Simulation summary

Compound  Symmetry  Case  Theory  Remark  Result  measured
Ir₇V₃  C2/m  -  r²SCAN  -  mean net atomic charge of V from Bader analysis 1.35 e; mean net atomic charge of Ir from Bader analysis -0.58 e  -
spinel zinc iron oxide  -  -  r2SCAN+U  without LO-TO splitting  highest optical phonon frequency at Γ 662 cm^-1  highest zone-centre phonon 647 cm⁻¹ (spinel, 300 K, Raman spectroscopy)
triclinic CaGe₂O₅  -  neutral germanium-site vacancy (VGe), Wyckoff position 2i (0.31, 0.68, 0.74), Ge-rich limit  r²SCAN  -  defect formation energy 8.9 eV  -
ZrGa₂ deposited on AlGaSb₂(110)  -  -  r2SCAN with HSE06 band edges  this method failed its lab check  Schottky barrier height for electrons 0.44 eV; Schottky barrier height for holes 0.41 eV  -
AuLaO₃Sr  Cmcm  n-type conduction  HSE06+SOC  -  maximum power factor divided by relaxation time at 300 K 12 ×10¹⁰ W/(m K² s); maximum power factor divided by relaxation time at 600 K 23 ×10¹⁰ W/(m K² s); maximum power factor divided by relaxation time at 900 K 33 ×10¹⁰ W/(m K² s)  -
IrTi  P4/mmm  (100) surface plane, top layer Ir, then Ti  r²SCAN  -  workfunction 4.5 eV  -
InGaBi2  I-42d  -  rev-vdW-DF2  -  D(E) averaged from about 0.2 eV below to about 0.2 eV above E_F 0.088 states/eV per atom  -
Ca₂Cu₅N₃  Amm2  -  r²SCAN  -  atomic volume 13 Å³/atom  -